## V2GeC (P63/mmc)
LDA results
volume: 11 Å^3/atom

## Ta2VC3 (C2/m)
r2SCAN results
volume: 11 Å^3/atom

## zincblende ZnS
PBEsol results
volume: 19 Å^3/atom
expt.: volume = 19.78 Å³/atom (diffraction)

## AgGaSeSO8 (C2/m), C2/m order with 100% unlike pairs
MACE-MPA-0+D3(BJ) (machine-learned potential) results
volume: 13 Å^3/atom

## HfNb2C2 (C2/m)
HSE06 results
volume: 14 Å^3/atom

## NaAg2ZnBr6 (C2/c)
r2SCAN+rVV10 results
volume: 28 Å^3/atom

## Ba8RhAg2 (C2/m)
r2SCAN+rVV10 results
volume: 50 Å^3/atom

## Mg2Pd2Al (Immm), +1.5% uniaxial strain along [001]
HSEsol results
volume: 17 Å^3/atom

## Na2BeTiS4 (I-4)
r2SCAN results
volume: 22 Å^3/atom

## LiYbSe2 (R-3m)
BEEF-vdW results
volume: 23 Å^3/atom

## Pd13Bi3 (Amm2)
r2SCAN results
volume: 17 Å^3/atom

## ZnCr2Te4 (Fd-3m)
r2SCAN results
volume: 26 Å^3/atom

## Ag3SnSb (P21/m)
HSE06 results
volume: 22 Å^3/atom

## Co2Pt (P-3m1)
r2SCAN results
volume: 13 Å^3/atom

## NiAuAl2 (P3m1)
EAM (force field) results
remark: doubtful: it relaxed to a cell whose proportions differ from the given one's by over 8%
volume: 16 Å^3/atom

## LaAg5Cd7 (Imm2)
r2SCAN+rVV10 results
volume: 20 Å^3/atom

## Gd3Sb5O12 (I-43m)
r2SCAN results
volume: 16 Å^3/atom
expt.: volume = 16.80 Å³/atom (diffraction)

## MgAg2SiSe4 (I-42m)
SCAN results
volume: 25 Å^3/atom

## anti-NiAs-type NbN, +0.5% biaxial strain in the (11-20) plane
SCAN results
volume: 11 Å^3/atom
expt.: unstrained NbN (P63/mmc): volume = 10.55 Å³/atom (diffraction)

## Cu2GaSeS2 (Cc)
r2SCAN results
volume: 19 Å^3/atom

## TiAl2Ge (I4/mmm)
r2SCAN results
volume: 15 Å^3/atom

## Pb2HfGeN4 (Cm)
CAM-B3LYP results
volume: 16 Å^3/atom

## Mg2Ag6In (P42/mnm)
r2SCAN results
volume: 18 Å^3/atom

## GdB6 (Pm-3m)
revPBE results
volume: 10 Å^3/atom
expt.: volume = 9.93 Å³/atom (diffraction)

## C11H9F2NO2 (P-1)
r2SCAN+rVV10 results
volume: 9 Å^3/atom

## GdScWO6 (P321)
BEEF-vdW results
volume: 13 Å^3/atom

## Nb2VPt (P42/mmc)
r2SCAN results
volume: 16 Å^3/atom

## TaAu2 (P4/nmm), no spin
r2SCAN results
volume: 18 Å^3/atom

## Ca4NiZn3 (Pmm2)
r2SCAN results
volume: 25 Å^3/atom

## Nb6SbAl (Pm-3)
r2SCAN+D3(BJ)+SOC results
volume: 18 Å^3/atom

## Yb2IrGe2 (C2/m)
r2SCAN results
volume: 21 Å^3/atom
expt.: volume = 19.61 Å³/atom (diffraction)

## Sr2LaO3 (P-3m1)
r2SCAN results
volume: 17 Å^3/atom